K3PrEr2Se6 (C2/m, no. 12) was studied in r2SCAN+rVV10, where its mean atomic volume equals 28.9 Å³/atom. CrV3P4 (Pm, no. 6) ((001) biaxial strain, ε = +2%) was studied in HSE06, where its mean atomic volume equals 12.9 Å³/atom. Hf2Ti2SnS10 (C2/m, no. 12) was studied in CHGNet 0.3.0+D3(BJ) (machine-learned potential), where its mean atomic volume equals 20.2 Å³/atom. PdCu5 (P-62m, no. 189) was studied in BEEF-vdW, where its mean atomic volume equals 13.0 Å³/atom. Mg14AlSi (Amm2) was studied in r²SCAN, where its mean atomic volume equals 21.4 Å³/atom. Within r2SCAN+rVV10, Na2ScInBr6 (R3) is found to have a mean atomic volume of 30.7 Å³/atom. Within r2SCAN+rVV10, C19H12F6O (Pc, no. 7) is found to have a mean atomic volume of 9.8 Å³/atom. Within r²SCAN, Na4MoSe5 (P1, no. 1) is found to have a mean atomic volume of 26.6 Å³/atom. Within LDA, Sn13C (I-4m2) is found to have a mean atomic volume of 30.0 Å³/atom. C15b CaMgNi4 was studied in r²SCAN, where its mean atomic volume equals 14.0 Å³/atom. Nb5Cd (Cmmm) was studied in optB88-vdW, where its mean atomic volume equals 18.6 Å³/atom. Within TM, PNSe (P32) is found to have a mean atomic volume of 18.1 Å³/atom. Within r2SCAN+rVV10, Ta3AlC2 MAX phase is found to have a mean atomic volume of 13.1 Å³/atom. Experiment gives it a volume of 13.18 Å³/atom (293 K, diffraction). gamma′-Co3Al was studied in r²SCAN, where its mean atomic volume equals 11.5 Å³/atom. Within MACE-MPA-0 (machine-learned potential), BaPbLu4O8 (Amm2, no. 38) is found to have a mean atomic volume of 14.9 Å³/atom. Within r²SCAN, Na2YScO4 (P2/m) is found to have a mean atomic volume of 12.7 Å³/atom.